SrP₈N₁₄ in Cmcm, No. 63 by r2SCAN -> constant-volume heat capacity at 50 K 28 J/(mol K), constant-volume heat capacity at 100 K 87 J/(mol K), constant-volume heat capacity at 200 K 214 J/(mol K), constant-volume heat capacity at 298 K 310 J/(mol K), constant-volume heat capacity at 600 K 465 J/(mol K), constant-volume heat capacity at 1000 K 529 J/(mol K)
CdO in P4₂/mnm, No. 136 by PET-OMAD-S (machine-learned potential) -> lowest zone-center optical phonon frequency (negative if imaginary) 29.83 cm^-1, average linear thermal expansion coefficient at 300 K 0.238 10⁻⁶/K, thermodynamic Grüneisen parameter γth at 300 K 0.028, Cp(300 K) 42.86 J/(mol K), third-law entropy at 298.15 K 60.30 J/(mol K); vs lab value: CdO (Fm-3m): heat capacity 43.4 J/(mol K) (298.15 K, evaluated compilation); CdO (NaCl type, Fm-3m): linear thermal expansion coefficient 14 10⁻⁶/K (300 to 770 K, dilatometer); CdO (monteponite, Fm-3m): standard entropy 54.8 J/(mol K) (298.15 K)
YScAl2O6 in Pmn21 by r2SCAN, quasi-harmonic to first order, at constant pressure, with the electrons' part, if any -> Cp(300 K) from r2SCAN 181 J/(mol K)
Tb3GaO6 in Cmc21 by r2SCAN -> vibrational entropy S_vib at T = 50 K 15 J/(mol K), vibrational entropy S_vib at T = 100 K 56 J/(mol K), vibrational entropy S_vib at T = 200 K 142 J/(mol K), vibrational entropy S_vib at T = 298 K 214 J/(mol K), vibrational entropy S_vib at T = 600 K 367 J/(mol K), vibrational entropy S_vib at T = 1000 K 489 J/(mol K)
FeNbF₆ in P1̄, No. 2 by r2SCAN+U -> vibrational entropy S_vib at T = 50 K 20.8 J/(mol K), vibrational entropy S_vib at T = 100 K 66.4 J/(mol K), vibrational entropy S_vib at T = 200 K 150.4 J/(mol K), vibrational entropy S_vib at T = 298 K 213.6 J/(mol K), vibrational entropy S_vib at T = 600 K 341.6 J/(mol K), vibrational entropy S_vib at T = 1000 K 440.8 J/(mol K)
WRh in P4/mmm, No. 123 by PBEsol+DMFT -> γ 2.346 mJ/(mol K²)
La₂Ni₄P₃ in I4̄m2, No. 119 by r2SCAN -> ΔE_hull 61 meV/atom, crystal binding energy relative to isolated atoms 5.08 eV per atom, N(EF) 0.28 per eV per atom, Sommerfeld constant without mass enhancement 5.94 mJ/(mol K²), density 6.84 g/cm^3
CaCoTeO₆ in C2, No. 5 by r2SCAN+U -> vibrational entropy S_vib at T = 50 K 7.2 J/(mol K), vibrational entropy S_vib at T = 100 K 31.5 J/(mol K), vibrational entropy S_vib at T = 200 K 91.8 J/(mol K), vibrational entropy S_vib at T = 298 K 148.5 J/(mol K), vibrational entropy S_vib at T = 600 K 278.1 J/(mol K), vibrational entropy S_vib at T = 1000 K 386.1 J/(mol K)
Ir₇Co in I4/mmm, No. 139 by PBEsol+DMFT -> γ 30.480 mJ/(mol K²)
CaAuAl₃ in I4mm, No. 107 by r2SCAN -> ΔE_hull 0.0 meV/atom, crystal binding energy relative to isolated atoms 3.80 eV per atom, N(EF) 0.35 per eV per atom, Sommerfeld constant without mass enhancement 4.15 mJ/(mol K²), density 5.24 g/cm^3, formation energy E_f calculated with spin–orbit coupling (SOC) -0.558 eV per atom
La2Pd2Zn in P4/mbm by r2SCAN -> ΔE_hull 42 meV/atom, crystal binding energy relative to isolated atoms 4.24 eV per atom, N(EF) 0.57 per eV per atom, Sommerfeld constant without mass enhancement 6.75 mJ/(mol K²), density 7.78 g/cm^3
La₆Ag₅Sn in Immm, No. 71 by r2SCAN -> ΔE_hull 38 meV/atom, crystal binding energy relative to isolated atoms 3.79 eV per atom, N(EF) 0.99 per eV per atom, Sommerfeld constant without mass enhancement 28.1 mJ/(mol K²), density 7.27 g/cm^3, formation energy E_f calculated with spin–orbit coupling (SOC) -0.364 eV per atom
Cu₂GaTiS₄ in I4̄, No. 82, with the lattice vectors of Cu₂GaAlS₄ by PBEsol+DMFT -> γ 34.040 mJ/(mol K²)
SmMo₆S₈ in R3̄, No. 148 by r2SCAN -> ΔE_hull 0.0 meV/atom, N(EF) 0.38 per eV per atom, Sommerfeld constant without mass enhancement 13.5 mJ/(mol K²), density 5.91 g/cm^3
TcPt₃O₆ in Cmmm, No. 65 by PBEsol+DMFT -> γ 7.81 mJ/(mol K²)
La4YSb5 in I4/m by r2SCAN+rVV10 -> ΔE_hull 13 meV/atom, crystal binding energy relative to isolated atoms 5.01 eV per atom, N(EF) 0.09 per eV per atom, Sommerfeld constant without mass enhancement 2.0 mJ/(mol K²), density 6.16 g/cm^3, formation energy E_f calculated with spin–orbit coupling (SOC) -1.489 eV per atom
La₆SbS₄ in Cmcm, No. 63 by r2SCAN+rVV10 -> ΔE_hull 46 meV/atom, crystal binding energy relative to isolated atoms 5.72 eV per atom, N(EF) 0.68 per eV per atom, Sommerfeld constant without mass enhancement 17.5 mJ/(mol K²), density 5.86 g/cm^3, formation energy E_f calculated with spin–orbit coupling (SOC) -2.046 eV per atom
AuGeSb₂ in I4̄2d, No. 122 by r2SCAN+rVV10 -> ΔE_hull 130 meV/atom, crystal binding energy relative to isolated atoms 3.28 eV per atom, N(EF) 0.42 per eV per atom, Sommerfeld constant without mass enhancement 3.96 mJ/(mol K²), density 7.37 g/cm^3, formation energy E_f calculated with spin–orbit coupling (SOC) 0.083 eV per atom
ZrB₁₂ in Fm3̄m, No. 225, spin-orbit: if heavy by r2SCAN with the coupling to phonons -> linear specific heat coefficient γel (r2SCAN, incl. any SOC correction) 4.93 mJ/(mol K²); vs lab value: Sommerfeld coefficient 4.4 mJ/(mol K²) (at low temperatures, from the heat capacity, on a single crystal)
NbCoNiAl in F-43m, +1% uniaxial strain along [111] by PBEsol+DMFT -> γ 18.156 mJ/(mol K²)
Pd₅AuAl₃ in P6₃/mcm, No. 193 by r2SCAN -> ΔE_hull 63 meV/atom, crystal binding energy relative to isolated atoms 4.56 eV per atom, N(EF) 0.32 per eV per atom, Sommerfeld constant without mass enhancement 6.75 mJ/(mol K²), density 10.11 g/cm^3, formation energy E_f calculated with spin–orbit coupling (SOC) -0.709 eV per atom
MnRh₄Al₃ in Pmmm, No. 47 by r2SCAN -> ΔE_hull 9 meV/atom, crystal binding energy relative to isolated atoms 5.49 eV per atom, N(EF) 0.20 per eV per atom, Sommerfeld constant without mass enhancement 3.68 mJ/(mol K²), density 8.48 g/cm^3
Pb₀.₅Bi₀.₂Ba₀.₁Te₀.₂O₁.₃ glass by r2SCAN+rVV10 (remark: a learned potential made the glass) -> vibrational contribution to the entropy at 300 K 3.87 k_B per atom, vibrational zero-point energy 46.7 meV/atom
Ba₂SrAg₆ in P6/mmm, No. 191 by r2SCAN -> ΔE_hull 10 meV/atom, crystal binding energy relative to isolated atoms 2.84 eV per atom, N(EF) 0.34 per eV per atom, Sommerfeld constant without mass enhancement 7.29 mJ/(mol K²), density 6.47 g/cm^3
Ca₉Ge₃N₂ in P3̄m1, No. 164 by r2SCAN -> ΔE_hull 1 meV/atom, crystal binding energy relative to isolated atoms 3.67 eV per atom, N(EF) 0.45 per eV per atom, Sommerfeld constant without mass enhancement 14.8 mJ/(mol K²), density 3.02 g/cm^3
KHg₂F₅ in P2₁/c, No. 14, element: F by PET-MAD, harmonic, on a structure that the potential relaxed and DFT didn't -> upper-to-lower edge frequency ratio of the lowest phonon band gap (machine-learning potential, 1 if no gap) 1, zero-point energy from a machine-learned potential 33.2 meV/atom, harmonic lattice entropy at 298 K from ML force field phonons 272.0 J/(mol K), F-projected average phonon frequency ⟨ω⟩ (ML potential) 223 cm^-1, mean force constant ⟨F⟩ of fluorine calculated with a machine-learning interatomic potential 64 N/m
HfRuTe in F4̄3m, No. 216 by r2SCAN -> constant-volume heat capacity at 50 K 21.3 J/(mol K), constant-volume heat capacity at 100 K 49.8 J/(mol K), constant-volume heat capacity at 200 K 66.9 J/(mol K), constant-volume heat capacity at 298 K 71.1 J/(mol K), constant-volume heat capacity at 600 K 73.8 J/(mol K), constant-volume heat capacity at 1000 K 74.4 J/(mol K)
TaW₂Ru₂ in I4/mmm, No. 139 by PBEsol+DMFT -> γ 13.575 mJ/(mol K²)
silicon lanthanum boron oxynitride glass (Si₀.₆₅La₀.₃B₀.₀₅O₁.₄₄₃N₀.₂₅₅) by r2SCAN+rVV10 (remark: a learned potential made the glass) -> vibrational contribution to the entropy at 300 K 2.01 k_B per atom, vibrational zero-point energy 91.5 meV/atom
Ni₃RhCu in P2₁/m, No. 11 by r2SCAN -> ΔE_hull 56 meV/atom, crystal binding energy relative to isolated atoms 4.60 eV per atom, N(EF) 0.94 per eV per atom, Sommerfeld constant without mass enhancement 11.05 mJ/(mol K²), density 9.90 g/cm^3
Ir3In4 in R-3m by r2SCAN -> ΔE_hull 23 meV/atom, crystal binding energy relative to isolated atoms 4.64 eV per atom, N(EF) 0.46 per eV per atom, Sommerfeld constant without mass enhancement 7.56 mJ/(mol K²), density 13.24 g/cm^3, formation energy E_f calculated with spin–orbit coupling (SOC) -0.199 eV per atom
La₇NiRh₄ in Cm, No. 8 by r2SCAN -> ΔE_hull 31 meV/atom, crystal binding energy relative to isolated atoms 5.09 eV per atom, N(EF) 0.66 per eV per atom, Sommerfeld constant without mass enhancement 18.7 mJ/(mol K²), density 7.25 g/cm^3